Calculated properties

formula & space group & system & functional & remark & result & experimental value \\
\hline
InSbSe & Cm & at 600 K & r2SCAN+rVV10 & - & κ$_L$ 1.4 W/(m·K); isotopically pure κ$_{ph}$ 1.4 W/(m·K); κ$_L$ at 100 nm grain size 1.0 W/(m·K); lattice heat diffusivity 1.2 mm²/s; C$_V$ 1.22 MJ/(m³ K); heat-capacity-weighted anharmonic phonon linewidth as a percentage of frequency 2.5 & - \\
Zr$_2$S$_3$ (zirconium sulfide) & P$\bar{3}$1c & - & DFT-r2SCAN & - & imaginary part of the dielectric constant due to interband transitions at 3 eV 5.6; imaginary part of the dielectric constant due to interband transitions at 5 eV 6.2 & - \\
TaNi2Ga on F-terminated diamond(110) & - & - & DFT-r2SCAN & - & areal energy density of the interface -2.93 J/m² & - \\
Ta$_2$Sb$_2$S$_7$ & Imm2 & point defect $\mathrm{As_{S}}$, site 4d at 0 0.31 0.18 & r2SCAN+rVV10 with HSE06 band edges & - & acceptor level (−1/0) above E$_v$ 0.09 eV; acceptor level (−1/0) below E$_c$ 0.57 eV & - \\
Ni$_3$Al (trinickel aluminide) & Cmmm & - & HSE03 & - & volume per atom 11 Å³/atom & - \\
WV2O6 & P42/mnm & (001) surface, 4.3 Å film & DFT-PBEsol & - & mean nearest-neighbour (NN) spacing 1.874 Å; height difference between the highest and lowest nuclei in the film 2.678 Å; minimum distance between any two atoms 1.861 Å & - \\
PtPdTl intermetallic & C2/m & - & DFT-PBEsol & - & volume per atom 17 Å³/atom & - \\
cubic LaPd$_3$ (110)/orthorhombic BiInO$_3$ (010) interface & - & - & r2SCAN+rVV10 & - & d$_{min}$ (film–substrate) 2.34 Å; potential step due to the interface dipole -0.716 eV & - \\
YRhGe$_2$ (yttrium rhodium germanide) & Immm & - & DFT-r2SCAN & - & reflectance (λ = 450 nm) 46 %; reflectance (λ = 550 nm) 46 %; reflectance (λ = 633 nm) 46 %; reflectance (λ = 650 nm) 46 % & - \\
MgZn4Se2Te3 & R3m & +2% uniaxial strain along [1-100] & HSE12 & - & volume per atom 28 Å³/atom & - \\
Co$_3$Ni$_5$Sn$_4$ intermetallic & P3m1 & - & revTPSS & - & density of states N(E) averaged over approximately E$_F$ ± 0.4 eV 0.751 states/eV per atom; spin polarisation of the electronic states near the Fermi level -32.95 %; maximum site-projected spin moment 1.317 μB & - \\
Co$_8$Sn intermetallic & I4/mmm & - & DFT-r2SCAN & - & saturation magnetic polarisation J$_s$ 1.55 T; P(E$_F$) -50 % & - \\
BaAu$_5$Ga$_2$ intermetallic & Pnma & - & DFT-r2SCAN & - & density of states at the Fermi level with spin-orbit coupling 0.32 per eV per atom & - \\
Ba$_2$UCoS$_6$ (barium uranium cobalt sulfide) & Fm$\bar{3}$m & - & DFT-PBEsol & - & density of states N(E) averaged over approximately E$_F$ ± 0.2 eV 0.831 states/eV per atom; spin polarisation of the electronic states near the Fermi level 96.73 %; Voigt–Reuss–Hill shear modulus 26.02 GPa; E$_{Hill}$ 70.63 GPa; C11 110.1 GPa; C12 68.68 GPa & - \\
YMgAlSe4 & Imma & Li on Mg's site, in the growth that favours it most & r2SCAN+rVV10 with HSE06 band edges & further charges may be stable & formation energy (charge 0, Fermi level at VBM) 1.15 eV; formation energy (charge -1, Fermi level at VBM) 1.56 eV & - \\
h-YInO$_3$ (10$\bar{1}$0) deposited on tetragonal AuI (001) & - & - & r2SCAN+rVV10 with HSE06 band edges & - & valence band offset (YInO$_3$ relative to AuI) -1.36 eV; conduction band offset (YInO$_3$ relative to AuI) 0.111 eV & - \\
Tl$_3$YbCl$_6$ (thallium ytterbium chloride) & P2$_1$/c & - & r2SCAN+rVV10 & - & energy above the convex hull 0.0 meV/atom; atomisation energy per atom 3.43 eV per atom; density ρ 5.54 g/cm³; formation energy with SOC -1.669 eV per atom & - \\
2H β-gallium selenide & - & - & r2SCAN+D4 & - & volume per atom 25 Å³/atom & volume 24.24 Å³/atom (diffraction) \\
TiMn$_2$AlC$_2$ (titanium manganese aluminum carbide) & P6$_3$/mmc & - & DFT-r2SCAN & - & D(E$_F$) 0.42 per eV per atom & - \\
Ag7Au3Sn & P3m1 & - & DFT-r2SCAN & - & Ag 4d electron count per atom (filled states) 9.9; Ag 4d-band center vs. E$_F$ (occupied states) -4.87 eV; Au 5d electron count per atom (filled states) 9.8; Au 5d-band center vs. E$_F$ (occupied states) -4.35 eV; Sn 5s electron count per atom (filled states) 1.6; Sn 5s-band center vs. E$_F$ (occupied states) -7.79 eV & - \\
BaLaThTe$_3$ (barium lanthanum thorium telluride) & P3m1 & wavelength: 633, thickness: 10 & DFT-r2SCAN & - & red-green coordinate a* minus yellow-blue coordinate b* -11 & - \\
In$_4$As$_3$Se & I$\bar{4}$2m & - & r2SCAN+rVV10 & - & zz component of the In electric-field-gradient tensor in its principal axis system 10.4 ×10²¹ V/m²; EFG asymmetry (In) 0.04; absolute value of eQV_zz/h at the indium nucleus 194 MHz; highest In NQR frequency 32.4 MHz & - \\
BaZn(BO3)F & P-6 & electrons & r2SCAN + SOC & - & max. power factor/τ (T = 300 K) 2.9 ×10¹⁰ W/(m K² s); max. power factor/τ (T = 600 K) 8.1 ×10¹⁰ W/(m K² s); max. power factor/τ (T = 900 K) 14 ×10¹⁰ W/(m K² s) & - \\
YRuO$_4$ (yttrium ruthenium oxide) & P2$_1$/c & (001) surface, O-terminated, with Y beneath, from the bulk band edges & DFT-r2SCAN & - & surface ionization potential 5.3 eV & - \\
LiScOSe & I$\bar{4}$m2 & - & r2SCAN + SOC & - & energy separation of the spin-split valence bands 0.00 meV; conduction-band spin splitting Δ$_c$ 0.00 meV & - \\
Nb$_2$CuSn intermetallic & P4/mmm & - & LAK & - & density of states N(E) averaged over approximately E$_F$ ± 0.2 eV 0.428 states/eV per atom & - \\
cubic YP (100)/perovskite YScO$_3$ (001) interface & - & - & r2SCAN+rVV10 & this method failed a lab check: work of separation & interfacial work of separation 1.24 J/m² & - \\
FeAs (iron arsenide) & P6$_3$/mmc & - & r2SCAN + SOC & - & Fe orbital magnetic moment (spin quantization axis along c) 0.081 μB; Fe orbital moment for magnetization along [120] 0.064 μB & - \\
AgCuZrS$_3$ (silver copper zirconium sulfide) & Pnma & - & DFT-r2SCAN & - & energy above the convex hull 5 meV/atom; atomisation energy per atom 4.55 eV per atom; density ρ 4.92 g/cm³ & - \\
LaCuGa$_2$Al intermetallic & Imm2 & - & HISS+SOC & - & theoretical electronic band gap 0.0 eV & - \\
NaBaInS3 & Cmcm & - & r2SCAN+rVV10 & - & energy above the convex hull 72 meV/atom; atomisation energy per atom 4.03 eV per atom; density ρ 4.05 g/cm³ & - \\
TiSnO4 & P21212 & - & DFT-r2SCAN & - & electron polaron level below the CBM 0.93 eV; energy gain on self-trapping of an excess electron 0.30 eV; small electron polaron binding energy on a metal or metalloid site 0.30 eV & - \\